Simulation summary

compound, space group, system, method, remark, theoretical VBM–CBM gap [eV], experiment
PtCrS₂, R-3m, -, r2SCAN meta-GGA, doubtful: it relaxed to a cell whose proportions differ from the given one's by over 8%, 0.0, -
CrNdSrO₄, I4mm, -, HSE06 hybrid DFT, 4f levels left out, 3.8, -
BiBa₂RbO₅, Immm, -, r2SCAN meta-GGA, -, 2.0, -
Cr₂KSe₄, P2/m, -, HSE06 hybrid DFT, -, 0.0, -
Ga₂S₃, C2/m, -, HSE06 hybrid DFT, -, 2.3, "Ga2S3 (monoclinic, Cc): band gap 3.05 eV (single crystal, 300 K, thermoreflectance)"
Sn₂InBa₃O₉, P-3m1, -, HSE06 hybrid DFT, -, 0.0, -
AgSb2, P21/c, -, HSE06 hybrid DFT, -, 0.8, -
NiP₂O₇, R-3, -, HSE06 hybrid DFT, -, 2.6, -
AlTlPAs, Cc, -, r²SCAN50, -, 3.2, -
AgZnInSe3, Cm, -, HSE06 hybrid DFT, -, 0.9, -
OsNaCl₆, P4₂/m, -, HSE06 hybrid DFT, -, 2.3, -
AuRh₄Ti₃, R-3m, -, HSE06 hybrid DFT, -, 0.0, -
KH3Se2O8, P21/c, -, HSE06 hybrid DFT, -, 5.8, -
LaTlSTe, R3m, -, rVV10, -, 1.5, -
NaLa2SbO6, R-3, -, HSE06 hybrid DFT, -, 5.8, -
MgPb4SSe4, I4/m, at 1.5 GPa, AM05, -, 0.8, -